First-principles data

Compound & Symmetry & Case & Functional & Remark & Result & expt. \\
\hline
Sr$_2$SnO(PO$_4$)$_2$ & C2/c & - & r²SCAN & - & energy above hull (E$_{hull}$) 0.0 meV per atom; cohesive energy (E$_{coh}$) 5.58 eV atom⁻¹; volumetric mass density 4.68 g/cm^3; DFT+SOC formation energy -2.777 eV atom⁻¹ & - \\
LaNi2Al3 & Cmcm & - & r²SCAN & - & a-axis resistivity at room temperature 17 μΩ·cm; ρ (I ∥ b) at room temperature 26 μΩ·cm; resistivity parallel to c at room temperature 31 μΩ·cm & - \\
PdAu$_6$ intermetallic & P4/mmm & - & r²SCAN & - & V/N 18.4 Å^3/atom & - \\
LaMg3 & Fm-3m & - & r²SCAN & - & main Raman peak position 188 cm⁻¹ & - \\
amorphous Co34P25Fe23Ta18 & - & - & r²SCAN & a learned potential made the glass & isochoric specific heat capacity from harmonic phonons at 100 K 0.174 J g⁻¹ K⁻¹; isochoric specific heat capacity from harmonic phonons at 150 K 0.237 J g⁻¹ K⁻¹; isochoric specific heat capacity from harmonic phonons at 200 K 0.273 J g⁻¹ K⁻¹; isochoric specific heat capacity from harmonic phonons at 250 K 0.293 J g⁻¹ K⁻¹; isochoric specific heat capacity from harmonic phonons at room temperature 0.306 J g⁻¹ K⁻¹; isochoric specific heat capacity from harmonic phonons at 400 K 0.320 J g⁻¹ K⁻¹ & - \\
KLiCrO4 & I-4 & +2% biaxial strain in the (001) plane & vdW-DF-C09 & doubtful & directional harmonic mean hole mass ⟨1/m$_h$*⟩⁻¹ 6.383 m_0 & - \\
C$_6$H$_2$CdN$_2$O$_4$ & P2$_1$/c & - & r2SCAN+rVV10 & - & occupation n_2p per N atom 3.4; mean energy of the filled nitrogen 2p states measured from the valence band edge -4.48 eV; occupation n_1s per H atom 0.7; mean energy of the filled hydrogen 1s states measured from the valence band edge -6.26 eV & - \\
PbBi$_2$Po$_2$S$_2$ & R$\bar{3}$m & - & r2SCAN+rVV10 & - & electron effective mass 0.09 m_0 & - \\
alpha-Na3PO4 & P-421c & - & r²SCAN & - & specific isochoric heat capacity c$_v$ at T = 298 K 0.901 J g⁻¹ K⁻¹ & - \\
Ag$_2$TeS$_3$ & Cc & V$_{\mathrm{Ag}}$, site 4a at 0.0 0.28 0.46, in the growth that favours it most & r2SCAN with HSE06 band edges & further charges may be stable & defect formation enthalpy with the Fermi energy at midgap 0.20 eV & - \\
AgScO$_2$(0001) (R$\bar{3}$m)/MgPSe$_3$(0001) (R$\bar{3}$) interface & - & - & r2SCAN+rVV10 with HSE06 band edges & - & valence band offset E$_v$(film) − E$_v$(substrate) 2.02 eV; conduction band offset E$_c$(film) − E$_c$(substrate) 2.54 eV & - \\
EuAu5 & P6/mmm & - & r²SCAN & - & incompressibility 109 GPa & - \\
potassium gold iodide KAuI$_4$ & P2$_1$/c & - & r2SCAN+rVV10 & - & energy above hull (E$_{hull}$) 0.0 meV per atom; cohesive energy (E$_{coh}$) 2.37 eV atom⁻¹; volumetric mass density 5.34 g/cm^3; DFT+SOC formation energy -0.607 eV atom⁻¹ & - \\
Li2MgHfS4 & I-4m2 & - & r²SCAN & - & average Bader volume per Li atom 3.6 Å3; average Bader volume per Mg atom 5.5 Å3; average Bader volume per Hf atom 12.2 Å3; average Bader volume per S atom 28.9 Å3 & - \\
C$_6$H$_6$IKO$_4$S & P2$_1$/c & - & r2SCAN+rVV10 & - & V/N 12.7 Å^3/atom & volume = 13.53 Å³/atom (296 K, diffraction) \\
Ti$_2$RhSn intermetallic & P4/mmm & - & r²SCAN & - & V/N 16.7 Å^3/atom & - \\
PdIn intermetallic & C2/m & - & r²SCAN & - & orbital-resolved DOS at E$_F$ for Pd 4d (eV⁻¹ per Pd atom) 0.22; orbital-resolved DOS at E$_F$ for In 5s (eV⁻¹ per In atom) 0.065; orbital-resolved DOS at E$_F$ for In 5p (eV⁻¹ per In atom) 0.36 & - \\
lanthanum copper germanide La$_3$CuGe & C2/m & - & r²SCAN & - & volumetric mass density 6.27 g/cm^3 & - \\
Sc$_3$Ni$_2$Zn$_3$ intermetallic & P$\bar{6}$2m & - & r²SCAN & - & formation enthalpy -0.42 eV atom⁻¹ & - \\
ZrCoRhZn intermetallic & F$\bar{4}$3m & - & r²SCAN & - & calculated band gap E$_g$ 0.00 eV & - \\
manganese cobalt gallium sulfide Mn$_2$Co$_3$GaS$_8$ & R$\bar{3}$m & - & MACE-MPA-0 (machine-learned potential) & not the ground state & G$_H$ 34.72 GPa; isotropic Young's modulus in the Voigt–Reuss–Hill (VRH) scheme 88.68 GPa; C$_{11}$ 114.7 GPa; C$_{12}$ 40.27 GPa; C$_{13}$ 42.35 GPa; C$_{33}$ 117.0 GPa & - \\
uranium copper germanide UCu$_2$Ge$_2$ & I4/mmm & - & r²SCAN & - & V/N 17.1 Å^3/atom & - \\
Tl3BiCl6 & P42/m & - & r2SCAN+rVV10 & - & electron effective mass for density of states calculations 0.56 m_0; conduction band effective density of states N$_c$ at room temperature 1e+19 per cm³; energy separation to the next conduction band 0.37 eV; hole eff. mass 0.99 m_0; m*$_{DOS}$,h 1.6 m_0; N$_v$ at room temperature 5.1e+19 per cm³ & - \\
Ni$_{15}$Cu$_4$Ga intermetallic & P4/mmm & - & r²SCAN & - & density of states at the Fermi level 0.76 per eV per atom & - \\
BiSb$_3$Te$_6$ & R$\bar{3}$m & Te$_{\mathrm{Sb}}$, in the growth that favours it most & r2SCAN+rVV10 with HSE06 band edges & further charges may be stable & formation energy at the VBM for charge state +1 0.40 eV; formation energy at the VBM for charge state 0 0.77 eV; formation energy at the VBM for charge state -1 1.13 eV & - \\
Sr$_2$AuPd$_3$Ga$_4$ intermetallic & P$\bar{4}$m2 & - & AM05 & - & calculated band gap E$_g$ 0.00 eV & - \\
BaLaAlTiO$_6$ & F$\bar{4}$3m & - & HSE & - & formation enthalpy -3.28 eV atom⁻¹ & - \\
Ba$_2$Zn$_{17}$ intermetallic & R$\bar{3}$m & - & r²SCAN & - & orbital-resolved DOS at E$_F$ for Ba 5d (eV⁻¹ per Ba atom) 0.85; orbital-resolved DOS at E$_F$ for Zn 3d (eV⁻¹ per Zn atom) 0.006 & - \\
AgAl intermetallic & Pmmn & - & r²SCAN & - & volume-specific absorption cross-section σ$_{abs}$/V of a small sphere in H₂O (400–700 nm) 8.3 μm²/μm³; volume-specific absorption cross-section σ$_{abs}$/V of a small sphere in H₂O (700–1350 nm) 3.2 μm²/μm³ & - \\
BaLaPd4Ge2Si2 & P4/mmm & - & r²SCAN & - & volumetric mass density 7.47 g/cm^3; energy relative to the most stable decomposition products 33 meV per atom; cohesive energy (E$_{coh}$) 4.75 eV atom⁻¹; electronic DOS g(E$_F$) 0.52 per eV per atom & - \\
colquiriite LiCaAlF$_6$ & - & - & HSE & - & a-axis lattice constant 5.018 angstrom; c 9.689 angstrom & a = 4.996, c = 9.636 Å (LiCaAlF6 type) \\
yttrium beryllium chromium sulfide Y$_3$BeCrS$_7$ & P6$_3$ & - & r²SCAN & - & shear modulus of elasticity 41.6 GPa; Young's modulus of elasticity 101 GPa; Poisson ratio 0.22; volumetric mass density 3.82 g/cm^3; bulk modulus −V(∂P/∂V) 58.7 GPa; A$_U$ 0.06 & - \\